First-principles data

| formula | space group | case | method | remark | enthalpy of formation [eV per atom] | measured |
|---|---|---|---|---|---|---|
| Bi₄Mg₄CaBa | Cmmm | - | r²SCAN | - | -0.65 | - |
| Ru₇Ta | P6̄m2 | - | r²SCAN | - | -0.10 | - |
| Cr₂K₃RbO₈ | P3̄m1 | - | r²SCAN | - | -2.09 | - |
| Hg₃MgS₃Se | R3m | - | PET-OMAD-S (machine-learned potential) | - | -0.49 | - |
| CsNaFe₉P₆O₂₄F₂ | P1̄ | - | r2SCAN+U | - | -2.24 | - |
| ZnHg₃Te₄ | R3m | - | GGA-PBEsol | - | -0.19 | - |
| Ag16Hg7RhGe8O32 | P1 | - | r²SCAN | - | -0.78 | - |
| HfCoH2 | Pnma | - | r²SCAN | - | -0.37 | - |
| VBaKO₄ | Pnma | - | r²SCAN | - | -2.88 | - |
| Sc2NTe | R-3m | - | r²SCAN | - | -1.49 | - |
| TiGeAs | I4mm | - | GGA-PBEsol | - | -0.56 | - |
| InAgZn₂Te₄ | I4̄2m | - | r2SCAN+D4 | - | -0.44 | - |
| Pt3CuAg2 | P-3m1 | - | r²SCAN | - | -0.11 | - |
| NbW3Fe8 | P3m1 | - | r²SCAN | - | 0.09 | - |
| malayaite (SnCaSiO₅) | - | - | r2SCAN+D4 | - | -2.80 | - |
| PbSnLi₈O₈ | Amm2 | - | r²SCAN | - | -1.93 | - |
| GaCu₂Ni₃ | Cmmm | - | r²SCAN | - | -0.14 | - |
| AlGa₃P₃As | Pmm2 | - | r²SCAN | - | -0.55 | - |
| L21 GaTiNi₂ | - | - | PBE0 | - | -0.57 | formation enthalpy = -170 kJ/mol, or -0.4405 eV/atom (298 K, direct reaction calorimetry) |
| MgCa₂ | Fddd | - | r²SCAN | - | -0.04 | - |
| Pt₂FeMo | P4/mmm | - | AM05 | doubtful: it includes the strain energy of another functional's geometry | -0.27 | - |
| SnPd₂Li | Fm3̄m | - | optB86b-vdW | - | -0.64 | - |
| VTaB₂ | Cmcm | - | GGA-PBEsol | - | -0.89 | - |
| PtPdV₂ | P4/mmm | - | r²SCAN | - | -0.44 | - |
| SnScTlTe₃ | P2₁/m | - | r2SCAN+rVV10 | - | -0.78 | - |
| CoMn₂B₂ | P4/mbm | - | r²SCAN | - | -0.40 | - |
| TiCdAg₂S₄ | I4̄2m | - | r²SCAN | - | -0.78 | - |
| HgPt₂Mg₃ | P4/mmm | - | r²SCAN | - | -0.68 | - |
| Nb₅Ta₂Zr₅O₅N₁₅ | Cm | - | r²SCAN | - | -1.86 | - |
| Y3PS2 | C2/m | C2/m order | optB88-vdW | doubtful: it includes the strain energy of another functional's geometry | -2.25 | - |
| TaV2O6 | Amm2 | - | r2SCAN+U | - | -2.79 | - |
| Ni₄SrCs₂Ge₄ | I4/mmm | - | r2SCAN+rVV10 | - | -0.32 | - |